Calculated properties

* CaNi5 (space group P6/mmm): r2SCAN meta-GGA net spin moment 0.4 μB per atom
* ScIr2AgB2 (space group Cmmm): DFT (PBEsol) lowest zone-centre optic mode frequency (negative when imaginary) 13.86 1/cm
* MgZn4HgO6 (space group C2): HSE06 hybrid DFT D_calc 7.679 g/cm3, average nearest-neighbor distance 2.078 Å, cell length a 5.359 Å, unit-cell parameter b 9.324 Å, cell length c 5.357 Å, lattice angle β of the conventional cell 109.8 deg
* suolunite (Ca2Si2O5(OH)2·H2O) (space group Fdd2): an estimate of Ce³⁺'s light (r2SCAN+U ΔSCF and a learned potential's force constants, scaled to measurement) estimated Ce³⁺ 5d→4f emission energy 3.51 eV
* Ba2SrB2N4 (space group Fd-3m): r2SCAN meta-GGA theoretical VBM–CBM gap 2.4 eV
* In4TeSe2S (space group Cm), -4.5% biaxial strain in the (100) plane, other dimensions held: rVV10 lowest zone-centre optic mode frequency (negative when imaginary) 37.07 1/cm
* Sc3Co2Si2 (space group Pbcm): r2SCAN meta-GGA atomic volume 16 Å³/atom
* Sc6Sn2C (space group P-3m1): r2SCAN+rVV10 atomic volume 20 Å³/atom
* CaPdGa2Ge (space group I4mm): r2SCAN meta-GGA lowest zone-centre optic mode frequency (negative when imaginary) 100.2 1/cm
* amorphous hafnium zirconium oxynitride (Hf0.8Zr0.2O0.8N0.8): r2SCAN+rVV10 (remark: a learned potential made the glass; this method failed its lab check; its conductivities tend to be low) κ_AF(300 K) 0.829 W/m-K, thermal diffusivity at 300 K 0.338 mm²/s
* BaSr3Sb3 (space group P213): r2SCAN+rVV10 average QTAIM charge of Ba 1.22 e, average QTAIM charge of Sr 1.38 e, average QTAIM charge of Sb -1.79 e
* CeNi4Si (space group Cmmm): r2SCAN meta-GGA occupation n_3p per Si atom 3.1, barycentre of the filled part of the Si 3p band referenced to the Fermi energy -4.22 eV
* Cs3Y3HgCd2Se9 (space group Cmcm), neutral V_{Se}, Se-rich: r2SCAN+rVV10 formation enthalpy 1.9 eV
* Y4O (space group Pm-3m): vdW-DF3-opt2 (remark: doubtful) mean density of states in a window of roughly ±0.2 eV centred on E_F 1.119 states/eV per atom
* Sr12Fe8O27 (space group P-1): r2SCAN+U logarithmic derivative of the magnetic moment with respect to volume 0.11, modulus of hydrostatic compression 133 GPa
* rock-salt YN (space group Fm-3m), -1.5% biaxial strain in the (111) plane, other dimensions held: GW (G0W0@r2SCAN) theoretical direct band gap 1.128 eV [lab value: unstrained YN (Fm-3m): smallest direct gap = 1.45 eV (powder, optical absorption edge)]
* monolayer MoSSe (S side down) on a nickel (100) electrode: r2SCAN+rVV10 unrelaxed work of separation W_sep 1.938 J m-2, height of the monolayer above the substrate surface 1.921 Å, contact work function 5.046 eV, VL shift on addition of the two-dimensional layer -0.754 eV
* Be2SnGeP4 (space group I-4): PET-OMat-S+D3(BJ) (machine-learned potential) formation energy -0.2 eV per atom
* La2Ga2Sn (space group Cmcm): r2SCAN meta-GGA rigidity modulus 41.9 GPa, modulus of elasticity in tension 103 GPa, Poisson's ratio 0.23, D_calc 6.56 g/cm3, modulus of hydrostatic compression 63.5 GPa, universal anisotropy index A^U 0.34
* ZrGeO4 (space group I41/a), Ho on Zr's site, in the growth that favours it most: r2SCAN with HSE06 band edges (remark: further charges may be stable) formation energy (E_F = E_g/2) 0.09 eV
* MgZrPd2Cu2Al2 (space group P-4m2): r2SCAN meta-GGA spectral position of the reflectivity minimum 470 nm, dip reflectance 41 %
* Ti3O3N2 (space group Cmcm): HSE06 hybrid DFT theoretical VBM–CBM gap 2.7 eV
* Mg2Al3TiS8 (space group R-3m): r2SCAN meta-GGA atomic volume 19 Å³/atom
* CrO3 (space group Amm2): r2SCAN+rVV10 theoretical VBM–CBM gap 1.7 eV [lab value: CrO3 (phase not stated): optical gap = 2.0 eV (crystalline phase)]
* L21 MnCo2Ge, +1% biaxial strain in the (111) plane: HISS (remark: doubtful) atomic volume 14 Å³/atom
* Mg4ZrAu5 (space group P4/mmm): r2SCAN meta-GGA formation energy -0.6 eV per atom
* MgIr4Ga3 (space group R-3m): r2SCAN meta-GGA Fermi-level density of states g(E_F) in the presence of SOC 0.15 per eV per atom
* LaIn, thin (110)-oriented layer, about 14 Å thick: AM05 work function Φ 2.5 eV
* YCoC(001) slab (space group P42/mmc), terminated by CoC over Y: r2SCAN meta-GGA work function Φ 5.2 eV
* SnSi2 (space group I41/amd), on the lattice of GeSi2: DFT (PBEsol) mean density of states in a window of roughly ±0.2 eV centred on E_F 0.057 states/eV per atom
* Cu2GaAlS4 (space group I-42m): r2SCAN meta-GGA mean Bader basin volume V_Bader of Cu 13.6 Å³, mean Bader basin volume V_Bader of Ga 12.5 Å³, mean Bader basin volume V_Bader of Al 5.4 Å³, mean Bader basin volume V_Bader of S 25.6 Å³
* delafossite AgAlO2 (space group R-3m), Mg_{Al}, in equilibrium with the phases into which the crystal would decompose: r2SCAN with HSE06 band edges formation energy (E_F = E_g/2) 0.58 eV